First-principles data

Task: estimate the HISS+SOC result for ordered In0.75Ga0.25Sb in Pmm2.
Answer: computed direct band gap 0.308 eV

Q: What does B3LYP give for Ba3Hf2S7 in I4/mmm (+3.6% shear strain between [110] and [001])?
A: The computed direct band gap is 2.162 eV.

Q: What does HSE06 hybrid DFT give for H2CdF4 in C2/m (at 5 GPa)?
A: The computed direct band gap is 7.171 eV and the mh* (harmonic average over directions) is 2.490 mₑ.

Task: estimate the optB86b-vdW result for RbMgAuSe2 in P2/c.
Answer: computed direct band gap 2.034 eV

Task: estimate the MVS result for ordered Ba0.8Ca0.2Te in R-3m.
Answer: computed direct band gap 2.692 eV

Task: estimate the r²SCAN0 result for C12H16CdN2O8 in C2/m.
Answer: computed direct band gap 5.898 eV

Task: estimate the DD-RSH-CAM result for ScAlO3 in R-3 (on the lattice of GaAlO3).
Answer: computed direct band gap 8.757 eV

Task: estimate the r2SCAN meta-GGA result for chalcopyrite zinc silicon arsenide in I-42d (at 2 GPa).
Answer: computed direct band gap 1.379 eV
As measured, ZnSiAs2 (chalcopyrite, I-42d) at ambient pressure has a smallest direct gap of 2.13 eV (298 K).

Task: estimate the r²SCAN+D3(BJ) result for C6H3I2NSe3 in P-1 (+1.5% uniaxial strain along [010]).
Answer: computed direct band gap 0.545 eV

Q: What does r2SCAN meta-GGA give for CsNa2BiSe4 in I-42m?
A: The computed direct band gap is 1.088 eV.

Task: estimate the HSE06 hybrid DFT result for bismuth oxysulfide in Pnnm (+1.5% biaxial strain in the (100) plane, other dimensions held).
Answer: computed direct band gap 2.071 eV

Task: estimate the DFT-LDA result for ordered K0.2Na0.8F in R-3m.
Answer: computed direct band gap 6.482 eV

Task: estimate the HSE06+D3(BJ) result for TiPt2S2Se4 in P-3m1 (-2% biaxial strain in the (0001) plane).
Answer: computed direct band gap 0.384 eV

Task: estimate the HISS result for Rb2BaThSe4 in P2/m.
Answer: computed direct band gap 2.991 eV

Q: What does DD-PBE0 give for SNF3 in Pnma (at 4 GPa)?
A: The computed direct band gap is 9.092 eV.

Task: estimate the HSE06 hybrid DFT result for periclase (magnesium oxide) (+1.5% shear strain between [001] and [110]).
Answer: computed direct band gap 6.484 eV
As measured, unstrained MgO (rock-salt, Fm-3m) has a band gap of 8.0 eV (approximate value).

Task: estimate the r2SCAN meta-GGA result for a (100)-oriented AlZrTaO6 surface in P42nm (7.0 Å film).
Answer: computed direct band gap 3.619 eV

Q: What does r²SCAN+D3(BJ)-ATM give for Rb2CuAgZn2Se4 in C2/m (-2.4% uniaxial strain along [100])?
A: The computed direct band gap is 2.195 eV.

Task: estimate the DFT (PBEsol) result for NaSbTe2 in R3m.
Answer: computed direct band gap 1.027 eV
When NaSbTe2 (alloy, Fm-3m) is measured, the band gap is 0.47 eV.

Task: estimate the AK13 result for InScAl3N5 in R3m (+2.4% uniaxial strain along [0001]).
Answer: computed direct band gap 2.044 eV

Task: estimate the HSE06 hybrid DFT result for powellite (calcium molybdate) (+3% uniaxial strain along [110], other dimensions held).
Answer: computed direct band gap 5.050 eV, strain energy per atom 4.493 meV/atom and stress along the uniaxial loading direction (positive for tension) 3.395 GPa
In experiments on unstrained CaMoO4 (tetragonal scheelite, I41/a), the band gap is 3.79 eV (powder, UV-vis diffuse reflectance).

Q: What does r²SCAN+SOC give for ZrRhSb in F-43m?
A: The computed direct band gap is 2.170 eV.

Q: What does HSE06 hybrid DFT give for BeAg2SnS4 in I-42m?
A: The computed direct band gap is 1.513 eV.

Q: What does B1WC give for γ-SeO2 in Pmc21 (+1.8% shear strain between [001] and [100])?
A: The computed direct band gap is 5.137 eV.